DFT results

La1 P4 Ru4 Y1 (P4/mmm, tetragonal) by r2SCAN -> rms displacement of P along c at 298 K 0.077 angstrom, P RMS displacement ⊥ c at 298 K 0.066 angstrom
B2 Br1 I5 (Pm, monoclinic) by optB88-vdW -> cell volume per atom 34.2 Å³/atom
Bi2 Mg1 Se4 (R-3m, rhombohedral), N_Se center, Wyckoff position 6c at (0, 0, 0.13), growth conditions giving the defect its lowest formation energy by r2SCAN+rVV10 with HSE06 band edges -> defect formation energy at mid-gap 2.60 eV
Mg1 O2 Zn1 (P-4m2, tetragonal), -3% isotropic strain within the (001) plane by rigid-ion Morse (force field) -> strain energy 5.603 meV per atom, average of the two in-plane principal stresses (tension taken as positive) -2.705 GPa
cubic ZnSe, uniaxial [001] strain of +3%, laterally clamped by r2SCAN (remark: without LO-TO splitting) -> highest phonon wavenumber at q = 0 (without LO–TO splitting) 195 cm-1 [measured: unstrained ZnSe (zincblende, F-43m): highest zone-centre phonon 207 cm⁻¹ (Raman scattering)]
C2 Ga2 Nb3 Zr1 (P3m1, trigonal), neutral Va_C center, Wyckoff position 1c at (2/3, 1/3, 0.41), C-rich limit by r2SCAN -> defect formation enthalpy ΔH_f 2.60 eV
PrCuGa3 (I4mm) by r2SCAN -> optical absorption per unit volume of a small spherical particle in water between 400 and 700 nm 12 μm²/μm³, optical absorption per unit volume of a small spherical particle in water between 700 and 1350 nm 4.5 μm²/μm³
Co1 Cr1 (R-3m, rhombohedral) by MACE-MPA-0 (machine-learned potential) -> total energy with respect to the P4/mmm structure 106.5 meV per atom
Bi1 F5 Sr1 (Pbcm, orthorhombic) by r2SCAN -> Bi NQCC (absolute value) 473 MHz, highest pure quadrupole resonance frequency of bismuth 77.6 MHz
Y6GaSb2 (P-62m) by r2SCAN+rVV10 -> magnetic moment 0.66 μB/atom
orthorhombic perovskite LaGaO3, temperature: 600 K by r2SCAN -> phonon frequency at which cumulative κ_lat reaches 50% of the total 65 cm-1, phonon frequency at which cumulative κ_lat reaches 90% of the total 401 cm-1
Cd1 O6 Re1 Sr2 (C2/m, monoclinic) by r2SCAN shifted to the HSE06 gap -> computed optical absorption onset relative to E_g 0.09 eV, threshold energy for direct absorption of 10 per micrometer 2.65 eV, optical absorption coefficient for vertical transitions at a wavelength of 589 nm 2.8 per μm, ideal solar cell efficiency η (thickness L = 0.5 μm, direct absorption) 21.8 %